DFT results

formula  space group  system  theory  remark  result
NiPtZn intermetallic  No. 38  -  DFT (r2SCAN)  -  magnetic moment 0.13 μB/atom
MgCd4S5  R3m  -1.2% biaxial strain in the (11-20) plane  DFT (PBEsol)  -  energy relative to the unstrained cell 1.923 meV/atom; mean in-plane stress, positive in tension -1.051 GPa
CsRb₂CdH₅ (cesium rubidium cadmium hydride)  No. 140  cadmium-site indium  r2SCAN with HSE06 band edges  -  transition level above valence band (+1/0) 2.75 eV; transition level below conduction band (+1/0) 1.04 eV; transition level above valence band (0/-1) 2.82 eV; transition level below conduction band (0/-1) 0.96 eV
Ag₂ZnSnTe₃S  No. 8  -  HSE06 with spin–orbit coupling  -  undoped Seebeck coefficient (300 K) -294 μV/K; undoped Seebeck coefficient (600 K) -172 μV/K; undoped Seebeck coefficient (900 K) -115 μV/K
MnIr5Al6  Cmmm  -  DFT (r2SCAN)  -  states at the Fermi level per eV per atom of its element (Mn 3d) 0.77; states at the Fermi level per eV per atom of its element (Ir 5d) 0.16; states at the Fermi level per eV per atom of its element (Al 3p) 0.064
Mg₆ZnVO₈ (magnesium zinc vanadium oxide)  No. 123  -  r2SCAN+U  -  energy above hull 54 meV/atom; density 4.27 g/cm³
KSi (potassium silicide)  No. 142  -  DFT (r2SCAN)  -  highest phonon frequency 487 cm-1; mean phonon frequency 168 cm-1; Debye temperature of the mean phonon frequency 321 K; widest phonon gap 120 cm-1; zero point energy 31.2 meV/atom; isochoric specific heat at 298 K 0.689 J/(g K)
ordered Na₀.₅K₂.₅P  No. 156  -  PBEsol+D3(BJ)  doubtful  hole mass (harmonic mean over directions) 1.758 m_e
Pb on InAs(110)  -  -  DFT (r2SCAN)  -  interface energy 0.504 J/m²
LaAu₃Ga₂ intermetallic  No. 12  -  DFT (r2SCAN)  -  mean Bader basin volume (La) 22.2 Å³; mean Bader basin volume (Au) 23.4 Å³; mean Bader basin volume (Ga) 16.1 Å³
Mo16AgAu  C2/m  -1.6% uniaxial strain along [100]  DFT (PBEsol)  -  volume 15.5 Å³/atom
CdGeI₄  No. 12  at a pressure of 4 GPa  r2SCAN+rVV10  -  volume 31.3 Å³/atom
CaMg₂Bi₂ (0001) (P-3m1)/NdSF (001) (P4/nmm)  -  -  r2SCAN+rVV10  -  work of separation 0.76 J/m²; shortest distance across 2.50 Å
Sr₄SbP₂  No. 122  -  r2SCAN+rVV10  -  states at Fermi level with spin-orbit coupling 0.79 per eV per atom
BaAgAl3  I4mm  -  DFT (r2SCAN)  -  shear modulus 34.2 GPa; Young's modulus 85.4 GPa; Poisson ratio 0.25; density 4.61 g/cm³; hydrostatic bulk modulus 56.7 GPa; universal anisotropy index 0.65
Mn₂FeSi (manganese iron silicide)  No. 123  in the unit cell of Mn₂FeZn  hybrid DFT (HSE06)  doubtful: it relaxed to a cell whose proportions differ from the given one's by over 8%  magnetic moment 2.74 μB/atom
Rh₇Au intermetallic  No. 225  -  hybrid DFT (HSE06)  -  volume 14.0 Å³/atom
Nb9Pt4Ga  I4/mcm  -  DFT (r2SCAN)  -  states at the Fermi level per eV per atom of its element (Nb 4d) 0.87; states at the Fermi level per eV per atom of its element (Pt 5d) 0.33; states at the Fermi level per eV per atom of its element (Ga 4s) 0.013; states at the Fermi level per eV per atom of its element (Ga 4p) 0.096
Tl (0001) bonded to β-silicon nitride-structured Si₃N₄ (0001)  -  -  r2SCAN+rVV10  this method failed its lab check  work of separation 0.66 J/m²; work of adhesion (at most twice the metal's surface energy) 0.66 J/m²
CsNaZrF₆ (cesium sodium zirconium fluoride)  No. 149  -  DFT (PBEsol)  -  transverse speed of sound in a polycrystal 1.575 km/s; elastic Debye temperature 190.9 K
CdZn4O5  I-4m2  Cd vacancy  r2SCAN with HSE06 band edges  further charges may be stable  zero phonon line (electron capture at charge -1) 0.78 eV; relaxation energy (electron capture at charge -1) 0.33 eV; mean phonon energy (electron capture at charge -1) 51 meV; lower bound on the Huang Rhys factor (electron capture at charge -1) 6.4; classical barrier to nonradiative capture (electron capture at charge -1) 0.15 eV; emission peak if radiative (electron capture at charge -1) 0.45 eV
ordered CuAl₀.₅Ga₀.₅Se₀.₅Te₁.₅  No. 8  -  DFT (r2SCAN)  -  mean distance from Ga to its 4 nearest neighbours 2.616 Å; mean distance from Al to its 4 nearest neighbours 2.586 Å
Na₃MnRh₃S₈ (sodium manganese rhodium sulfide)  No. 166  -  DFT (r2SCAN)  -  formation energy -0.91 eV/atom
Na₃Ag₃W₂O₆F₆  No. 148  -  DD-r2SCANH with spin-orbit coupling  -  calculated band gap 5.46 eV
BLaO₃/4H-SiC heterojunction  -  -  DFT (r2SCAN)  a learned potential made the glass  insulator density 4.724 g/cm³; insulator's optical permittivity 3.303
CaPt2ZnGa  P4/nmm  -  r2SCAN-L  -  volume 18.7 Å³/atom
Y₂ZnSe (yttrium zinc selenide)  No. 63  -  DFT (r2SCAN)  -  reflectance (450 nm) 25 %; reflectance (550 nm) 44 %; reflectance (633 nm) 56 %; reflectance (650 nm) 57 %
Ba3V2Se3S4  P63  -  r2SCAN+rVV10  -  elastic constant (C11) 52.1 GPa; elastic constant (C12) 27.5 GPa; elastic constant (C13) 25.8 GPa; elastic constant (C33) 62.5 GPa; elastic constant (C44) 20.1 GPa
TaNb2Si2  P4/mbm  (100) surface, 13.4 Å film  DFT (r2SCAN)  -  calculated band gap 0.00 eV
Mg₃Si₄O₁₀(O₂)  No. 9  -  a hybrid's calculation of manganese's light (HSE06 ΔSCF on r2SCAN+U's structure, scaled to measurement)  -  energy of Mn²⁺'s emission 1.47 eV
SrPt₄P₆ (strontium platinum phosphide)  No. 15  positive charge carriers (holes)  HSE06 with spin–orbit coupling  -  Seebeck coefficient at 900 K (doping 1e+18 per cm³) 259 μV/K; Seebeck coefficient at 900 K (doping 1e+19 per cm³) 487 μV/K; Seebeck coefficient at 900 K (doping 1e+20 per cm³) 301 μV/K; Seebeck coefficient at 900 K (doping 1e+21 per cm³) 121 μV/K
Ba3Fe2PdO9  P-3m1  -  r2SCAN+U  -  elastic constant (C11) 265 GPa; elastic constant (C12) 91.2 GPa; elastic constant (C13) 72.0 GPa; elastic constant (C33) 264 GPa; elastic constant (C44) 75.9 GPa; elastic constant (C14) 17.4 GPa